Simulation summary

Formula	Symmetry	Case	Theory	Remark	VBM depth below vacuum [eV]	measured
strontium aluminum oxide SrAl₄O₇	C2/c	(100) surface	DFT (r2SCAN)	-	5.47	-
ordered ZnTe₀.₂₅Se₀.₇₅	P4̄3m	(110) surface, Zn₂TeSe termination above Zn₂Se₂, from the bulk band edges	r2SCAN+rVV10	-	5.77	-
indium aluminum nitride InAl₂N₃	Cmc2₁	(310) surface, InAlN₂ termination above Al, from the bulk band edges	hybrid DFT (HSE06)	-	6.43	-
titanium tin selenide TiSn₃Se₈	-	nanosheet, uniaxial strain εyy = +0.75%, y in-plane and ⊥ shortest lattice vector	MS0	-	5.99	-
Ba2SiP2	P21/c	(011) surface, ending in Ba over BaP, from the bulk band edges	hybrid DFT (HSE06)	-	2.20	-
CuPS₃	P4₂/mnm	(100) surface, 2 S termination above S, from the bulk band edges	DFT (r2SCAN)	-	5.53	-
zirconium selenide ZrSe₂	P6₃mc	nanosheet, layer number N = 1	TASK	-	6.07	ZrSe2 (P-3m1): surface ionisation energy 6.12 eV (single crystal, (001) face, photoemission)
ordered Mg₀.₇₅Cd₀.₂₅Te	P4̄3m	(100) surface, Cd (out of MgCd) termination above 2 Te, from the bulk band edges	hybrid DFT (HSE06)	-	6.05	-
yttrium ruthenium oxide YRuO₄	P2₁/c	(001) surface, RuO termination above O, from the bulk band edges	hybrid DFT (HSE06)	-	7.03	-
F₄O₅Sr₃Ti₂	I4/mmm	(101) surface, F termination above TiO, from the bulk band edges	hybrid DFT (HSE06)	-	7.32	-
GeNi₄O₈Ti	F4̄3m	(100) surface, half a layer of Ni₂O₄ termination above Ge, from the bulk band edges	r2SCAN+U	-	7.41	-
perovskite GaHoO₃	-	(121) surface	r2SCAN+rVV10	4f levels left out	6.67	-
KMg4P3	Cmcm	(010) surface	DFT (r2SCAN)	-	3.73	-
C4H14CdCl4N2	P21/c	(011) surface, ending in Cl over Cd2Cl2, from the bulk band edges	hybrid DFT (HSE06)	-	8.09	-
platinum palladium selenide Pt₂PdSe₆	P3̄1m	nanosheet, layer number N = 1	rev-vdW-DF2	-	5.78	-
BiGeScTe₄	-	nanosheet	hybrid DFT (HSE06)	doubtful	6.18	-
AsGeSe	C2/m	nanosheet, N = 3 layers	rVV10	-	4.85	-
La2Mn2O3Se2	I4/mmm	(001) surface, ending in half a plane of Se over Mn2O, from the bulk band edges	DFT (r2SCAN)	-	5.45	-
cesium zinc bromide Cs₂ZnBr₄	Pnma	(100) surface, Cs termination above 2 Br, Br, Zn and Cs, from the bulk band edges	hybrid DFT (HSE06)	-	7.08	-
sodium thallium bromide NaTlBr₄	P2₁/c	(011) surface	r2SCAN+rVV10	-	7.53	-
CaBi2Se4	R-3m	(0001) surface	r2SCAN+rVV10	-	6.31	-
O₅Si₂Sn	Pnna	(010) surface	DFT (r2SCAN)	-	5.10	-
Gd₄S₁₂Si₃	P2₁/c	(012) surface	DFT (r2SCAN)	-	5.58	-
ordered Cd₀.₅Zn₀.₅Te	Cm	(313̄) surface, CdZnTe₂ termination above CdZnTe₂, from the bulk band edges	hybrid DFT (HSE06)	-	5.61	-